Simulation summary

compound; symmetry; system; theory; remark; result; expt.
BaCuTe2; #14; -; r²SCAN; -; magnetic moment per atom 0.00 μB/atom; -
Ta4Ni3Os3Rh2; Pm; (21-1) surface, no spin; r²SCAN; -; surface energy γ 2.86 J m⁻²; -
AgTaO(SeO3)2; Cmcm; (310) surface, ending in OSe (out of O2Se) over 2 O, half a plane of Ag, Se, 2 O, O (out of O2Se) and Ta2O2, from the bulk band edges; r2SCAN+rVV10; -; surface ionization potential (IP) 5.46 eV; -
Ge2AsTe6; #15; -; r2SCAN+rVV10; -; "average atomic basin volume of germanium from Bader analysis 18.6 Å^3; average atomic basin volume of arsenic from Bader analysis 21.0 Å^3; average atomic basin volume of tellurium from Bader analysis 32.9 Å^3"; -
HfAu4Zn5; #123; -; r²SCAN; -; "interband imaginary permittivity ε″ at 3 eV 13; interband imaginary permittivity ε″ at 5 eV 5.0"; -
Sr2Ag2BiAs; #187; -; r2SCAN+rVV10; -; "reflectance at 450 nm 55 %; reflectance at 550 nm 50 %; reflectance at 633 nm 42 %; reflectance at 650 nm 41 %"; -
K2AtF; #129; -; r2SCAN shifted to the HSE06 gap + spin-orbit coupling; -; "long-wavelength index of refraction 1.73; clamped-ion dielectric permittivity ε(∞) 3.00; refractive index n (λ = 589 nm) 1.78; Δn (long-wavelength limit) 0.027; birefringence at 589 nm 0.034; Abbe number Vd 20"; -
Cu3PSe3S; #8; S self-interstitial (S_i), at the allowed chemical potentials that minimize its formation energy; r2SCAN with HSE06 band edges; further charges may be stable; formation energy ΔEf with the Fermi level at the center of the bandgap 2.24 eV; -
Fe2SnI8; C2/m; -; r2SCAN + spin-orbit coupling; -; Fe orbital moment for magnetization along the b axis 0.119 Bohr magnetons; -
YCuGa4; #63; -; r²SCAN; -; "elastic constant C11 148 GPa; elastic constant C12 47.0 GPa; elastic constant C13 70.4 GPa; elastic constant C22 153 GPa; elastic constant C23 49.8 GPa; elastic constant C33 140 GPa"; -
AgNbO3; #221; -; HSE; -; theoretical energy band gap 2.71 eV; AgNbO3 (Pbcm): band gap = 2.8 eV (polycrystal, UV-vis absorption)
Y2RuGaC; #123; -; r²SCAN; -; E_form -0.54 eV per atom; -
AgCdInS3; #8; substitutional Mg on the In site (Mg_In), at the allowed chemical potentials that minimize its formation energy; r2SCAN+rVV10 with HSE06 band edges; further charges may be stable; "defect formation energy at the valence band maximum (q = +1) 1.63 eV; defect formation energy at the valence band maximum (q = -1) 1.05 eV"; -
Hf3ScAg4; #107; -; GGA-PBEsol; -; frequency of the lowest Γ-point optical mode (negative values denote imaginary frequencies) 68.61 cm-1; -
Mg2SeS; #156; Mg self-interstitial (Mg_i), at the allowed chemical potentials that minimize its formation energy; r2SCAN with HSE06 band edges; further charges may be stable; formation energy ΔEf with the Fermi level at the center of the bandgap 0.28 eV; -
GaW on amorphous SiO2; -; -; r2SCAN with HSE06 band edges; "a learned potential made the glass; doubtful"; hole Schottky barrier 4.868 eV; -
Li3Mn(PO4)2; #15; -; r2SCAN+U; -; "energy above the ground-state hull 19 meV atom⁻¹; calculated density 3.18 g/cm^3"; -
Tl2AgYCl6; #14; -; r2SCAN+rVV10; -; V/N 27.6 A^3/atom; -
SbGa3P2As2; #156; at a pressure of 4 GPa; r2SCAN+rVV10; -; mean density of states in a window of roughly ±0.2 eV centred on EF 0.254 states/eV per atom; -
Li2TlGaSe4; #42; -; HSE; doubtful: it includes the strain energy of another functional's geometry; energy relative to the I-4 ordering 13.33 meV atom⁻¹; -
MgPt7Si2; #139; -; r²SCAN; -; "C_abs/V of a small sphere in water (400–700 nm) 14 μm²/μm³; C_abs/V of a small sphere in water (700–1350 nm) 3.8 μm²/μm³"; -
LiBa2CuP2; #187; -; r²SCAN; -; "hole eff. mass (ab plane) 0.28 m_0; c-axis hole mass mh,c 1.8 m_0"; -
Sc2O3; #148; -; MACE-MPA-0+D3(BJ) (machine-learned potential); -; energy per atom referenced to the C2/m structure 24.06 meV atom⁻¹; -
NbSb2; #12; p-type carriers; r2SCAN + spin-orbit coupling; The undoped crystal's own electrons and holes change the coefficient by 10 μV/K or more up to 10²⁰ per cm³ at 300 K, up to 10²¹ at 600 K and up to 10²¹ at 900 K, and the second set's often at heavier doping and lower temperature too. Those values, of which some even have their sign reversed, hang on the overlap, and on giving electrons and holes the same relaxation time. HSE06 gives these bands no gap; "Seebeck coefficient at 300 K and a carrier concentration of 1e+18 cm⁻³ -4 μV K⁻¹; Seebeck coefficient at 300 K and a carrier concentration of 1e+19 cm⁻³ -3 μV K⁻¹; Seebeck coefficient at 300 K and a carrier concentration of 1e+20 cm⁻³ 6 μV K⁻¹; Seebeck coefficient at 300 K and a carrier concentration of 1e+21 cm⁻³ 30 μV K⁻¹"; -
RbBaNpO4; #107; -; r²SCAN; -; "magnitude of the Np spin magnetic moment with spin-orbit coupling 1.63 Bohr magnetons; net spin magnetic moment including spin–orbit interaction 1.91 μB per formula unit"; -
BaSr2Sb2; #164; -; HSE06 + spin-orbit coupling; -; "intrinsic σ/τ along the a axis at 900 K 0.00045 ×10¹⁸ per Ω m s; conductivity-to-relaxation-time ratio (undoped, c direction, 900 K) 0.00068 ×10¹⁸ per Ω m s"; -
KLiNd2Mo4O16; #15; -; r²SCAN; -; "electron effective mass me* along the b direction 9.5 m_0; effective electron mass at 2° to the a direction 13 m_0"; -
3R-NbS2; R3m; -; r2SCAN+rVV10; -; theoretical Eg (direct) 0.32 eV; -
Ti2VO3(PO4); #1; -; r2SCAN+U; -; "elastic constant C11 176 GPa; elastic constant C12 121 GPa; elastic constant C13 90.7 GPa; elastic constant C22 224 GPa; elastic constant C23 108 GPa; elastic constant C33 222 GPa"; -
Ca4YSe5; #139; neutral Ca monovacancy (V_Ca) (site 2 of 2), simulation box of 30 atoms; GGA-PBEsol; -; mean density of states in a window of roughly ±0.4 eV centred on EF 0.100 states/eV per atom; -
NaTlAg2Cl6; #146; -; r2SCAN+rVV10; -; "average Na Bader charge 0.88 e; average Tl Bader charge 1.39 e; average Ag Bader charge 0.63 e; average Cl Bader charge -0.59 e"; -
MgZrPt; #62; -; r²SCAN; -; "unsigned quadrupole coupling constant (QCC) of Zr 23.3 MHz; highest Zr NQR frequency 7.00 MHz"; -